DFT results

Calculations on NaIn₅I₆ (C2/m) with r²SCAN+rVV10 yield a distance to the convex hull of 57 meV/atom, a crystal binding energy relative to isolated atoms of 2.55 eV per atom, a mass density of 4.76 g/cm³ and a formation energy per atom including spin-orbit coupling of -0.607 eV per atom.

Calculations on Eu2SF2 (P-3m1) with r2SCAN yield a total magnetic moment per atom of 2.8 μB per atom.

Calculations on BiSnTe₂ (Cmcm) with HSE06 yield a calculated E_gap of 0.0 eV.

Calculations on the (110) surface of LuRh3B (Pm-3m) with r2SCAN yield an E_surf of 2.3 J m-2.

With r2SCAN, we obtain for Mg₃MoO₆ (R3) (T/K = 300) a phonon thermal conductivity of 6.5 W/(m K), an isotopically pure lattice thermal conductivity of 6.6 W/(m K), a lattice thermal conductivity at a grain size of 100 nm of 4.5 W/(m K), a phonon thermal diffusivity Dph of 2.2 mm²/s, a volumetric heat capacity at constant volume of 2.92 MJ/(m³ K) and a specific-heat-weighted anharmonic phonon linewidth in percent of frequency of 2.0.

With r²SCAN with HSE06 band edges, we obtain for Zr vacancy in Zr2ON2 (P1) (site 1a at 0.79 0.32 0.04, in the growth that favours it most) (remark: further charges may be stable) a formation energy in the -3 charge state with the Fermi level at the valence band maximum of 11.24 eV and a formation energy in the -4 charge state with the Fermi level at the valence band maximum of 12.36 eV.

Calculations on gamma''-NbNi₃ with TM (remark: doubtful: it includes the strain energy of another functional's geometry) yield a ΔHf of -0.3 eV per atom. When NbNi3 (δ) is measured, the formation enthalpy is -130 kJ/mol, or -0.33 eV/atom.

Calculations on Bi substituting for Se in Mg2SeTe (R3m) (1 in 16) with r²SCAN+rVV10 (remark: doubtful: it includes the strain energy of another functional's geometry) yield a ΔE_sub of 3.5 eV.

With r2SCAN, we obtain for Ca₆SnO₈ (Fm3̄m) an ω_max of 583 cm-1, a highest LO phonon frequency at Γ of 583 cm-1, a phonon band center of 311 cm-1, a Debye temperature from the mean phonon frequency of 596 K, a width of the largest phonon bandgap of 0 cm-1 and a ZPE of 57.8 meV/atom.

With PBE0, we obtain for Si on Sc's site next to Si on Sc's site in cubic Sc2O3 (Ia-3) a pairing energy (positive = bound) for Si_Sc (q = +1) + Si_Sc (q = +1) ⇌ (Si_Sc–Si_Sc) (q = +2) of 0.24 eV, a pairing energy (positive = bound) for Si_Sc (q = -1) + Si_Sc (q = +1) ⇌ (Si_Sc–Si_Sc) (q = 0) of 0.58 eV and a pairing energy (positive = bound) for Si_Sc (q = -1) + Si_Sc (q = -1) ⇌ (Si_Sc–Si_Sc) (q = -2) of 0.54 eV.

Calculations on C₂H₃N (acetonitrile) (Cmc2₁) with r²SCAN+rVV10 yield a heat capacity per unit mass at constant volume and 298 K of 1.59 J g⁻¹ K⁻¹.

Calculations on TiAuGa (F4̄3m) with r2SCAN (remark: signs depend on the cell's orientation) yield a clamped-ion electro-optic coefficient r41 of 0.09 pm/V.

With HSE06, we obtain for PbCePa₂O₈ (I4̄m2) a calculated E_gap of 1.3 eV.

Calculations on MoB₂ (molybdenum diboride) (I4₁/amd) (using the TaB₂ cell parameters) with PBEsol yield a calculated E_gap of 0.0 eV. In experiments on unstrained MoB2 (hexagonal, P6/mmm), the band gap is 0 eV (metallic, no gap).

With r²SCAN+rVV10, we obtain for Tl₃PmDy₂S₆ (C2/m) (remark: 4f levels left out) a distance to the convex hull of 2 meV/atom, a mass density of 6.75 g/cm³ and a formation energy per atom including spin-orbit coupling of -1.687 eV per atom.

Calculations on Cu₂C₃S₃ (P1̄) with r2SCAN yield an average on-site harmonic force constant for copper of 92 N/m, an average on-site harmonic force constant for carbon of 627 N/m and an average on-site harmonic force constant for sulfur of 231 N/m.

With HSE06 with spin–orbit coupling, we obtain for the InAs–Al₀.₈₁₂₅Ga₀.₁₈₇₅As₀.₁₈₇₅Sb₀.₈₁₂₅ heterointerface, pseudomorphic on InAs(110) a CBO (Al₀.₈₁₂₅Ga₀.₁₈₇₅As₀.₁₈₇₅Sb₀.₈₁₂₅ − InAs) of 1.334 eV, a VBO (InAs − Al₀.₈₁₂₅Ga₀.₁₈₇₅As₀.₁₈₇₅Sb₀.₈₁₂₅) of -0.204 eV, a calculated bandgap of InAs of 0.300 eV and a calculated bandgap of Al₀.₈₁₂₅Ga₀.₁₈₇₅As₀.₁₈₇₅Sb₀.₈₁₂₅ of 1.430 eV.

With r²SCAN+U, we obtain for Sr4LaCo5O15 (C2) a cell volume per atom of 11 A^3/atom.

With r2SCAN, we obtain for Ba₃AgIn₃ (C2/m) a ΔHf of -0.5 eV per atom.

Calculations on TlHg₃Cl₇ (C2/m) with r²SCAN+rVV10 yield a nearest-neighbour bond length d(Hg–Cl) of 2.34 angstrom and a nearest-neighbour bond length d(Tl–Cl) of 3.15 angstrom.

With PBE+D3, we obtain for C15 ZrV₂ a cell volume per atom of 16 A^3/atom. As measured, it has a volume of 17.15 Å³/atom (diffraction).

Calculations on Ta₂W₆NbCo (Amm2) with MACE-MPA-0 (machine-learned potential) yield a cell volume per atom of 16 A^3/atom.

With r2SCAN, we obtain for Zn₂(HPO₃)₂·5H₂O (P1̄) an Eg (r2SCAN, no SOC) of 5.73 eV.

Calculations on Li₂CeCl₆ (P3̄1c) with r²SCAN with spin–orbit coupling yield a VB spin splitting of 0.00 meV, a spin-splitting coefficient αVB of 0.00 eV Å, a spin splitting ΔCB of 0.00 meV and a k-linear conduction-band spin-splitting coefficient of 0.00 eV Å.